Calculated properties

Ti₅NbZn₆ in Immm was studied in PBEsol (remark: doubtful), where its net magnetization equals 0.1 μB/atom.
Within r²SCAN, Ta3W in P4/mmm is found to have a V/N of 17 Å³/atom.
An antimony atom occupying a selenium lattice site (Sb(Se)) in CuIn₂AsSe₂ in I4̄m2 (1 in 10) was studied in HSE06, where its computed HOMO-LUMO gap equals 0.000 eV.
Within LDA, wurtzite ZnTe in P63mc is found to have a computed Eg of 1.1 eV. Experimentally, ZnTe (P63mc) has a band gap of 2.3 eV (nanostructure, micro-photoluminescence of single nanowires at room temperature).
Within r²SCAN, TaNb₅W₂ in I4/mmm is found to have a free-carrier plasma energy without interband screening of 7.68 eV, a minimum principal-axis bare plasma energy ħω_p,min of 7.14 eV, a lowest volume plasmon energy Ep of 11.66 eV, a −ε1/ε2 at 633 nm of 0.07, a fraction of incident sunlight absorbed by an opaque specimen of 33 % and a light transmittance τv of a 10 nm layer of 20 %.
Within r²SCAN+rVV10, CdAlSbTe in R3m is found to have a maximum phonon frequency of 322 cm-1, a highest zone-center longitudinal optical phonon frequency of 321 cm-1, an average phonon frequency ⟨ω⟩ of 149 cm-1, a Debye temperature from the mean lattice vibrational frequency of 286 K, a largest frequency gap in the phonon band structure of 100 cm-1 and a zero-point energy (ZPE) of 27.7 meV/atom.
Within HSE06+D3(BJ), C8H6Se2 in P21/c (at 1.5 GPa) is found to have a computed Eg of 3.0 eV.
3R-molybdenum(IV) selenide (+1.2% biaxial strain in the (0001) plane) was studied in HSE06+D3(BJ), where its computed Eg equals 1.2 eV. In the lab, MoSe2 (3-layer polytype, R3m) shows an optical gap of 1.51 eV (nanostructure, 2 layers, photoluminescence).
BaAg2SnSe2S2 in C2 was studied in r²SCAN, where its powder d_eff equals 11.7 pm/V, its largest nonlinear optical coefficient d with fundamental and second harmonic polarised in the same direction equals 16.4 pm/V and its Miller's rule coefficient Δ equals 0.065 pm/V.
DyFe₄Al₈ in I4/mmm was studied in r²SCAN, where its stiffness coefficient c11 equals 282 GPa, its stiffness coefficient c12 equals 36.1 GPa, its stiffness coefficient c13 equals 42.7 GPa, its stiffness coefficient c33 equals 268 GPa, its stiffness coefficient c44 equals 71.9 GPa and its stiffness coefficient c66 equals 78.5 GPa.
Within r²SCAN, Fe₃Rh₃Pd₂ in Immm is found to have a 3d-projected electron count per Fe site in the occupied bands of 6.4, a Fe 3d-band center vs. EF (occupied states) of -4.05 eV, a 4d-projected electron count per Rh site in the occupied bands of 8.4, a Rh 4d-band center vs. EF (occupied states) of -3.00 eV, a 4d-projected electron count per Pd site in the occupied bands of 9.3 and a Pd 4d-band center vs. EF (occupied states) of -3.20 eV.
LaCrIrO₆ in P3̄1c was studied in r²SCAN+U, where its vibrational free energy F_vib at T = 50 K equals 66 meV/atom, its vibrational free energy F_vib at T = 100 K equals 64 meV/atom, its vibrational free energy F_vib at T = 200 K equals 54 meV/atom, its vibrational free energy F_vib at T = 298 K equals 37 meV/atom, its vibrational free energy F_vib at T = 600 K equals -52 meV/atom and its vibrational free energy F_vib at T = 1000 K equals -225 meV/atom.
Within r²SCAN, La₂RuAgGa in P2₁/m is found to have a free-carrier plasma energy without interband screening of 2.97 eV, a minimum principal-axis bare plasma energy ħω_p,min of 2.45 eV, a lowest volume plasmon energy Ep of 12.39 eV, a −ε1/ε2 at 633 nm of 0.09, a fraction of incident sunlight absorbed by an opaque specimen of 40 % and a light transmittance τv of a 10 nm layer of 24 %.
cubic AlAs(110) covered by tetragonal SrZnF₄(001) was studied in r²SCAN+rVV10 with HSE06 band edges, where its barrier height for holes going from SrZnF₄ to AlAs equals -5.30 eV and its barrier height for electrons going from AlAs to SrZnF₄ equals 0.38 eV.
Within r²SCAN, YMg₂Pd₉ in P4/mmm is found to have a Vzz at the Y nucleus of -0.84 ×10²¹ V/m², an EFG asymmetry (Y) of 0.00, a Vzz at the Mg nucleus of -0.09 ×10²¹ V/m², an EFG asymmetry (Mg) of 0.00, a magnitude of CQ(Mg) of 0.423 MHz and a highest nuclear quadrupole resonance frequency of magnesium of 0.127 MHz.
Within r²SCAN+rVV10, TlNbOBr₄ in C2 is found to have a me* of 1.00 m_e.
Within a learned potential, melt-quenched amorphous Si₀.₅₇Al₀.₄₃O₁.₇₈₅ is found to have a mass density ρm of 2.408 g/cm3, an atomic number density ρ0 of 71.911 atoms/nm³ and a mean cation coordination number of 4.094.
Within r²SCAN+rVV10, BaZn₂SnBi in P4/nmm is found to have a C_abs/V of a small sphere in water (400–700 nm) of 12 μm²/μm³ and a C_abs/V of a small sphere in water (700–1350 nm) of 5.0 μm²/μm³.
Within r²SCAN, Gd3Ru4Ge13 in Pm-3n is found to have a nearest-neighbour Ru–Ge distance of 2.48 Å, a NN Ge–Ge separation of 2.64 Å and a nearest-neighbour Gd–Ru distance of 3.19 Å.
YCr2Si2 in I4/mmm was studied in r²SCAN, where its resistivity–mean free path product along the worst axis equals 25.8 ×10⁻¹⁶ Ω m².
In5Bi3 in I4/mcm was studied in PBEsol + SOC, where its superconducting gap Δ equals 0.63 meV, its spread in the pairing gap Δ equals 9.5 %, its London magnetic penetration depth equals 100 nm, its superconducting coherence length equals 69 nm, its γ (with electron-phonon mass enhancement) equals 18 mJ/(K² mol of formula units) and its sum of the spin-up and spin-down DOS at the Fermi energy equals 0.46 per eV per atom.
Within r²SCAN, CaMg14Zr in P4/mmm is found to have a lattice parameter a of 6.498 Å and a c of 8.888 Å.
FeCoSi₄ in I422 was studied in r²SCAN, where its computed Eg equals 0.0 eV.
Sr₂Zn₃O₅ in Immm was studied in r²SCAN, where its dE_g/dP equals 5.2 meV/GPa, its computed derivative of the band gap with respect to ln V equals -0.62 eV, its computed derivative of the smallest direct gap with respect to ln V equals 3.08 eV and its incompressibility K equals 119 GPa.